Calculated properties

We ran r2SCAN on Ti₈V₂Fe [C2/m, no. 12] and found that its log moment slope with log volume is 2.17 and its hydrostatic bulk modulus is 105 GPa.
When HfTaPd₁₀ [C2/m, no. 12] is calculated with PET-MAD-S 1.6 (machine-learned potential), the bulk modulus is 161 GPa.
When an Al dopant on a Si site (Al_Si) in Ba₂Si₃O₈ [P2₁/c, no. 14] (at (0.47, 0.68, 0.31), Wyckoff 4e, for the growth condition that minimizes the defect's E_f) is calculated with r2SCAN with HSE06 band edges, the formation energy with Fermi level in mid gap is 0.37 eV.
We ran r2SCAN+rVV10 on C₁₆H₁₅CdClN₂O₂S [P1̄, no. 2] and found that its elastic constant (C45) is -1.3 GPa, its elastic constant (C46) is -0.6 GPa and its elastic constant (C56) is -2.5 GPa.
In the lab, LaIn3 (Pm-3m) shows a = 4.732 Å. When LaIn₃ [Pm3̄m, no. 221] is calculated with rVV10, the lattice constant a is 4.829 Å.
When AgPd₂AuO₄ [P2/m, no. 10] is calculated with r2SCAN, the electrons per atom (filled shells, O 2p) is 4.9 and the band centre from the Fermi level (filled shells, O 2p) is -4.79 eV.
We ran r2SCAN+rVV10 shifted to the HSE06 gap on Ba₃V₂Se₈ [R3̄m, no. 166] and found that its refractive index at long wavelengths is 2.83, its electronic permittivity is 8.02, its refractive index at 589 nm is 3.49, its birefringence at long wavelengths is 0.096, its birefringence at 589 nm is 0.320 and its onset of direct absorption at 1 per μm is 1.75 eV.
We ran r2SCAN on C15 NpFe2 [Fd-3m] and found that its mean Bader basin volume (Np) is 19.9 Å³ and its mean Bader basin volume (Fe) is 13.7 Å³.
We ran HSE06 with spin–orbit coupling on p-type carriers in ZrMoO₅ [C2/c, no. 15] and found that its highest power factor over relaxation time (300 K) is 49 ×10¹⁰ W/(m K² s), its highest power factor over relaxation time (600 K) is 67 ×10¹⁰ W/(m K² s) and its highest power factor over relaxation time (900 K) is 74 ×10¹⁰ W/(m K² s).
When Sm₃SbO₃ [C2/m, no. 12] is calculated with r2SCAN, the strongest infrared line is 345 cm-1, the strongest infrared line's intensity is 1961 km/mol, the total infrared intensity is 7568 km/mol and the highest polar longitudinal frequency is 564 cm-1.
We ran r2SCAN on KSeO2F [P21/m] and found that its strongest infrared line is 864 cm-1, its strongest infrared line's intensity is 505 km/mol, its total infrared intensity is 1350 km/mol and its highest polar longitudinal frequency is 926 cm-1.
When PuIr₆Si₄ [P6̄m2, no. 187] is calculated with r2SCAN, the plasma frequency is 1.34 eV, the rms Fermi velocity is 1.51 ×10⁵ m/s, the resistivity times mean free path is 45.3 ×10⁻¹⁶ Ω m², the lowest plasma frequency is 1.23 eV, the highest plasma frequency is 1.54 eV and the resistivity times mean free path along best axis is 35.9 ×10⁻¹⁶ Ω m².